Task: estimate the DD-RSH-CAM result for interstitial H in beta-Sr2SiO4 [P21/c].
Answer: (+/-) level relative to the valence band maximum 5.74 eV and (+/-) level's depth below the conduction band minimum 2.55 eV

Task: estimate the r2SCAN result for NaSrYH6 [P3].
Answer: G 32.7 GPa, E 77.6 GPa, Poisson ratio 0.19, density 3.03 g/cm³, K 41.4 GPa and AU 0.08

Q: What does r2SCAN give for Tb2Ru2O7 [Fd-3m]?
A: The average on-site harmonic force constant for terbium is 201 N/m, the average on-site harmonic force constant for ruthenium is 441 N/m and the average on-site harmonic force constant for oxygen is 202 N/m.

Task: estimate the r²SCAN + spin-orbit coupling result for LuBiO4 [P2/c] (remark: The undoped crystal's own electrons and holes change the coefficient by 10 μV/K or more up to 10¹⁹ per cm³ at 900 K, and the second set's often at heavier doping and lower temperature too. Those values, of which some even have their sign reversed, hang on the gap, and on giving electrons and holes the same relaxation time. r2SCAN usually makes a gap too narrow. HSE06 gives these bands a gap of 2.06 eV).
Answer: intrinsic S(600 K) along the σ_max axis -678 μV K⁻¹, intrinsic S(900 K) along the σ_max axis -461 μV K⁻¹, intrinsic Seebeck coefficient along the second most conductive axis at 600 K -546 μV K⁻¹, intrinsic Seebeck coefficient along the second most conductive axis at 900 K -383 μV K⁻¹, intrinsic Seebeck coefficient along the least conductive principal axis at 600 K -671 μV K⁻¹ and intrinsic Seebeck coefficient along the least conductive principal axis at 900 K -448 μV K⁻¹

Q: What does r²SCAN + spin-orbit coupling give for hole-type charge carriers in Ba3AsN [P63/mmc] (remark: The undoped crystal's own electrons and holes change the coefficient by 10 μV/K or more up to 10¹⁸ per cm³ at 900 K, and the second set's often at heavier doping and lower temperature too. Those values hang on the gap, and on giving electrons and holes the same relaxation time. r2SCAN usually makes a gap too narrow. HSE06 gives these bands a gap of 1.40 eV)?
A: The maximum PF/τ at room temperature with a Seebeck coefficient of at least 100 μV/K in magnitude is 2.3 ×10¹⁰ W/(m K² s).

In the lab, InGaO3 (β-Ga2O3 type, C2/m) shows a band gap of 3.3 eV (approximate).
Task: estimate the r²SCAN+D3(BJ) result for hexagonal InGaO3 [P63/mmc].
Answer: theoretical lowest direct band-gap energy E_dir 2.474 eV

Q: What does r²SCAN with HSE06 band edges give for interstitial Sm in CsSm(CO3)2 [C2/c] (in the growth that favours it most) (remark: further charges may be stable)?
A: The defect formation energy at mid-gap is 4.96 eV.

Q: What does r2SCAN give for Y5Ir4Cu [P4/mmm]?
A: The minimum yttrium–iridium bond distance d_min is 2.93 Å and the minimum yttrium–copper bond distance d_min is 3.02 Å.

In the lab, unstrained ZnO (zinc blende, F-43m) shows a band gap of 3.27 eV.
Q: What does QSGW give for ZnO [F-43m] (+2.4% uniaxial strain along [001])?
A: The theoretical lowest direct band-gap energy E_dir is 3.799 eV.

Q: What does r²SCAN and HSE06 give for Rb3MnH5 [I4/mcm]?
A: The maximum polar LO phonon wavenumber is 1415 cm⁻¹.

Q: What does r2SCAN give for HfZrGe [P-62m]?
A: The worst-axis resistivity scaling figure of merit ρ0 × λ is 62.0 ×10⁻¹⁶ Ω m².

Q: What does PBEsol give for TiSiO4 [F-43m] (+3% biaxial strain in the (001) plane)?
A: The lowest q = 0 optical phonon frequency ν_opt (minus sign if imaginary) is 69.32 cm⁻¹.

Task: estimate the r2SCAN result for the 193Ir Mössbauer spectrum of CaYIr4 [F-43m].
Answer: iridium isomer shift referenced to metallic iridium 1.18 mm/s

Experiment gives TeO2 (P212121) a volume of 15.23 Å³/atom (diffraction).
Q: What does r²SCAN+rVV10 give for TeO2 [P212121]?
A: The volume per atom is 15.1 Å³ per atom.

Q: What does PBEsol give for an isolated Cd solute atom in La3Ir2 [R-3]?
A: The solution enthalpy ΔH_sol of cadmium is -0.43 eV, the heat of solution of cadmium at its solubility limit is -0.10 eV, the Cd impurity relaxation volume Ω_rel is -1.3 Å^3 and the binding energy Eb of the Cd–vacancy pair is 0.13 eV.

Q: What does r2SCAN give for Hf2InN [P63/mmc]?
A: The G is 96.3 GPa, the E is 240 GPa, the Poisson ratio is 0.24, the density is 12 g/cm³, the K is 156 GPa and the AU is 0.12.

Q: What does LDA give for BaIrTe [P-6m2] (remark: doubtful)?
A: The avg. Fermi velocity vF is 3.505 10⁵ m/s.

Task: estimate the r²SCAN+rVV10 shifted to the HSE06 gap result for PbHgCl4 [C2/c].
Answer: long-wavelength refractive index 2.06, electronic part of the relative permittivity (εel) 4.23, refractive index n (λ = 589 nm) 2.13, long-wavelength Δn 0.078, birefringence at a wavelength of 589 nm 0.088 and V-number 19

Task: estimate the r2SCAN result for Na2Cr2SbS6 [C2/m].
Answer: volume per atom 20.6 Å³ per atom

Task: estimate the HSE06 result for Ag3SnTe3 [P21/c].
Answer: theoretical lowest direct bandgap 0.86 eV

Task: estimate the r²SCAN+U result for SrCu3Mn4O12 [Im-3].
Answer: volume per atom 9.5 Å³ per atom

Task: estimate the PBEsol result for V2FePt5 [P-4m2] (remark: doubtful).
Answer: density of states within about 0.2 eV of the Fermi energy 0.899 states/eV per atom, spin polarization ratio near the Fermi energy -50.55 % and largest on-site spin moment 2.496 Bohr magnetons

Measurements on La2Pd2O5 (P42/m) find a volume of 14.05 Å³/atom (diffraction).
Q: What does HSE06 give for La2Pd2O5 [P42/m]?
A: The volume per atom is 14.0 Å³ per atom.

Q: What does r2SCAN give for Sc4Ni2Tl5 [P2/m]?
A: The density is 9.43 g/cm³, the formation energy with respect to competing phases is 9 meV/atom, the cohesive energy Ec is 3.59 eV atom⁻¹ and the density of states at the Fermi level is 0.55 per eV per atom.

Q: What does PET-OMat-S+D3(BJ) (machine-learned potential) give for a two-dimensional structure of GeSbTe3 [R-3] (1 layer)?
A: The cleavage energy Ecl is 0.36 J/m2.

Task: estimate the r2SCAN result for hexagonal FeNiGe.
Answer: worst-axis resistivity scaling figure of merit ρ0 × λ 26.7 ×10⁻¹⁶ Ω m²

Q: What does r²SCAN+rVV10 give for KTl2SeF [P21/m]?
A: The minimum thallium–fluorine bond distance d_min is 2.53 Å, the minimum potassium–fluorine bond distance d_min is 2.58 Å and the minimum thallium–selenium bond distance d_min is 2.98 Å.

Q: What does rev-vdW-DF2 give for B4P2NSb [P-4m2]?
A: The lowest q = 0 optical phonon frequency ν_opt (minus sign if imaginary) is -248.9 cm⁻¹.

Task: estimate the r²SCAN+U+rVV10 result for NaFeCl3 [P21/m].
Answer: largest spin magnetic moment in an atom-centered sphere 3.57 Bohr magnetons

Task: estimate the r²SCAN+rVV10 with HSE06 band edges result for Sr on Rb's site in RbTi2Br9 [P2/c] (remark: further charges may be stable).
Answer: ZPL (h⁺ capture at q = 0) 1.84 eV, lattice relaxation energy for hole capture by the 0 charge state 0.34 eV, mean phonon energy Eph for capture of a hole by the 0 charge state 29 meV, lower bound on the electron–phonon coupling strength (Huang–Rhys S) for hole capture at defect charge 0 11.8, classical energy barrier for hole capture by multiphonon emission at charge 0 1.65 eV and PL peak position for radiative hole capture by the 0 charge state 1.50 eV

Q: What does r²SCAN+rVV10 give for C14H11BrClNO [P-1]?
A: The EFG Vzz (O) is 13.3 ×10²¹ V/m², the asymmetry parameter of the electric field gradient at O is 0.32, the O NQCC (absolute value) is 8.23 MHz, the highest nuclear quadrupole resonance frequency of oxygen is 2.42 MHz, the EFG Vzz (N) is -7.76 ×10²¹ V/m² and the asymmetry parameter of the electric field gradient at N is 0.05.

Q: What does r²SCAN+rVV10 give for LiBa2Pd4Bi3 [P-4m2]?
A: The imaginary dielectric function ε2 (interband only) at 3 eV is 7.6 and the imaginary dielectric function ε2 (interband only) at 5 eV is 5.5.